Benchmark for CaCu5-type LaNi5 (P6/mmm)

Volume: lab: 14.42 Å³/atom (diffraction); 14.42 Å³/atom (diffraction); 14.46 Å³/atom (diffraction) | calculated: PBEsol 13.67 Å³/atom; revPBE 14.7 Å³/atom; HSE06+D3 13.61 Å³/atom; r2SCAN 13.98 Å³/atom; PBE+D3 13.86 Å³/atom; vdW-DF-cx 13.79 Å³/atom; vdW-DF 15.01 Å³/atom; PW91 14.3 Å³/atom; LDA 13.29 Å³/atom; vdW-DF3-opt2 14.03 Å³/atom; PBE 14.39 Å³/atom; vdW-DF2 15.65 Å³/atom; optB88-vdW 14.28 Å³/atom; HSE06 14.7 Å³/atom
Band gap: lab: 0 eV (Haucke compound, a metal, no gap) | calculated: r2SCAN+rVV10 0.00 eV; r2SCAN+SOC 0.00 eV; LDA 0.00 eV; PBEsol+DMFT 0.00 eV; SCAN 0.00 eV; MS2 0.00 eV; PBE 0.00 eV; PW91 0.00 eV; optB88-vdW 0.00 eV; vdW-DF 0.00 eV; WC 0.00 eV; LAK 0.00 eV; r2SCAN 0.00 eV; PBEsol 0.00 eV
Formation energy: lab: -161.4 kJ/mol, or -0.2788 eV/atom (formation enthalpy, 298 K, Al solution calorimetry) | calculated: vdW-DF-cx -0.281 eV/atom; PBE+D3 -0.267 eV/atom; PBEsol -0.265 eV/atom; r2SCAN0 -0.232 eV/atom; r2SCAN+rVV10 -0.229 eV/atom; LDA -0.274 eV/atom; PBE -0.278 eV/atom; r2SCAN -0.235 eV/atom; optB88-vdW -0.323 eV/atom; MACE-MPA-0 (machine-learned potential) -0.279 eV/atom; HSE06 -0.282 eV/atom; RPBE -0.277 eV/atom; r2SCAN+D3 -0.23 eV/atom; rVV10 -0.288 eV/atom
Lattice constant a: lab: 5.014 Å; 5.017 Å (polycrystal); 5.008 Å (diffraction) | calculated: vdW-DF3-opt2 4.96 Å; AM05 4.909 Å; revTPSS 4.922 Å; BEEF-vdW 5.04 Å; vdW-DF2 5.15 Å; HSE06 4.993 Å; r2SCAN 4.956 Å; r2SCAN+D4 4.943 Å; PBE 5 Å; LDA 4.866 Å; PBEsol 4.915 Å; revPBE+D3 4.912 Å; optB88-vdW 4.995 Å; LAK 5.081 Å
Poisson's ratio: lab: 0.31 (ultrasound) | calculated: optB86b-vdW 0.314; rVV10 0.315; HSE06+D3 0.311; vdW-DF2 0.328; r2SCAN 0.314; B3LYP 0.325; r2SCAN+D4 0.313; HSEsol 0.322; BLYP 0.329; PBE+D3 0.306; rev-vdW-DF2 0.315; r2SCAN+D3 0.312; revPBE 0.307; PBE 0.311
Heat capacity at 300 K: lab: 155 J/(mol K) (heat capacity, 298.15 K, calorimetry) | calculated: r2SCAN, quasi-harmonic to first order, at constant pressure, with the electrons' part, if any 146.4 J/(K mol LaNi5)